Calculated properties

* tetragonal Gd2O2Te (I4/mmm, No. 139): HSE theoretical band gap 2.00 eV
* tetragonal ordered Ga0.5Al0.5P (P-4m2, No. 115): PBE+D3 (remark: without LO-TO splitting) highest zone-center phonon 433 cm-1
* α-quartz GeO2 (P3121): rigid-ion Morse (force field) shear modulus (Hill average) 21.45 GPa, Young's modulus (Hill average) 36.67 GPa, elastic constant C11 49.29 GPa, elastic constant C12 -11.46 GPa, elastic constant C13 -6.59 GPa, elastic constant C33 36.43 GPa [lab value: C11 = 68.1 GPa (single crystal, Brillouin scattering), C12 = 25.1 GPa (single crystal, Brillouin scattering), C13 = 32 GPa (single crystal, Brillouin scattering), C33 = 118.8 GPa (single crystal, Brillouin scattering); GeO2 (amorphous, glass): Young's modulus = 43.3 GPa; GeO2 (amorphous, vitreous): shear modulus = 18.1 GPa (298 K)]
* trigonal K2Ge2Si2O7 (P-3m1, No. 164): HSE theoretical least direct gap 4.86 eV
* tetragonal ZnGa2SiP4 (I-42m, No. 121): r2SCAN+rVV10 magnetic moment 0.00 μB/atom
* TaHfC2 (P4/mmm): GGA-PBEsol (remark: without LO-TO splitting) highest zone-center phonon 645 cm-1
* rhombohedral Ba2SrAl3Ge3H3 (R3, No. 146): GGA-PBEsol (remark: doubtful) mean electronic relative permittivity 15.01, long-wavelength refractive index (mean over directions) 3.875
* trigonal CdS (P3m1, No. 156): a calculation of effective masses (r2SCAN on HSE06+D3's structure, without spin-orbit coupling) mean hole mass 1.29 mₑ, density-of-states mass of the electrons 0.16 mₑ, electron mass in the lightest direction 0.16 mₑ, electron mass in the heaviest direction 0.19 mₑ, electrons' distance to the next band at their edge 1.09 eV, density-of-states mass of the holes 2.55 mₑ [lab value: CdS (wurtzite, P63mc): hole mass = 0.8 m_e, electron mass = 0.205 m_e (single crystal, exciton magneto-absorption)]
* tetragonal LaMnCuGa2 (I-4m2, No. 119): r²SCAN density 6.80 g/cm³, cohesive energy 3.80 eV/atom, states at Fermi level 0.431 per eV per atom
* cubic LiPtAl2 (Fm-3m, No. 225), compare: mixture: RPBE against the same mixture energy in RPBE above the mixture of its competing phases -15 meV per atom
* tetragonal ordered Mg0.5Zn0.5O (P4/mmm, No. 123), biaxial ε∥ = +0.8%, (110) plane: GGA-PBEsol lowest optical phonon at the zone centre (negative if imaginary) 174.6 cm⁻¹, mean lattice thermal conductivity at 300 K 15.76 W/(m K), lattice thermal conductivity across the c axis at 300 K 16.31 W/(m K), lattice thermal conductivity along the c axis at 300 K 14.66 W/(m K), mean lattice thermal conductivity at 300 K with a single isotope of each element 16.14 W/(m K)
* UAsS (I4/mmm): r²SCAN (remark: the magnetic order is undecided) magnetic moment 0.86 μB/atom [lab value: UAsS (P4/nmm): saturation moment per atom = 0.39 μB (4.2 K, spontaneous moment from easy-axis magnetisation)]
* orthorhombic MgTlBi (Pnma, No. 62): r²SCAN density 8.00 g/cm³, energy above competing phases -16 meV/atom, cohesive energy 2.24 eV/atom
* tetragonal Co2O(PO4) (P4122, No. 91): a study of an altermagnet's splitting in HSE06 (with r2SCAN+U's k-mesh correction) (remark: from a coarse k-mesh) mean altermagnetic splitting in HSE06 0.090 eV
* CaGeSe2 (R-3m): r²SCAN magnetic moment 0.00 μB/atom
* Li4ICl3 (Pm-3m): GGA-PBEsol (remark: doubtful: the cell and its end members may not have kept one structure) energy of mixing from LiCl and LiI in the Fm-3m structure 69.52 meV/atom
* K2PdBrF3 (Amm2): GW (G0W0 from HSE06) theoretical band gap 4.74 eV
* monoclinic Zr2As3PS12 (Pm, No. 6), strained +1.5% in shear between [001] and [010]: GGA-PBE theoretical smallest direct gap 1.115 eV
* rock-salt CsH (Fm-3m): r2SCAN+D3(BJ) volume 31.8 Å³/atom [lab value: volume = 32.40 Å³/atom (diffraction)]
* 10^18.7 cm⁻³ Ga-doped Si after growth at 520 °C in 10^−1 bar of hydrogen followed by an anneal at 300 °C: VASP (PBEsol with hybrid band edges) log10 of the holes per cm³ 18.57, acceptor level 0.0431 eV, log10 of the compensating charge per cm³ 12.12, supersaturation 0.163 eV
* cubic CaZrO3 (Pm-3m), started as Pm-3m: HSE06@PBE theoretical band gap 5.20 eV
* cubic LiZrPtTl (F-43m, No. 216): HSE theoretical band gap 1.31 eV
* tetragonal Cs2ZnPdF6 (I4/mmm, No. 139): r2SCAN+rVV10 theoretical band gap 1.70 eV
* monoclinic K3Tl7Cl10 (Cm, No. 8): r2SCAN+rVV10 density 4.57 g/cm³, energy above competing phases 75 meV/atom, cohesive energy 3.08 eV/atom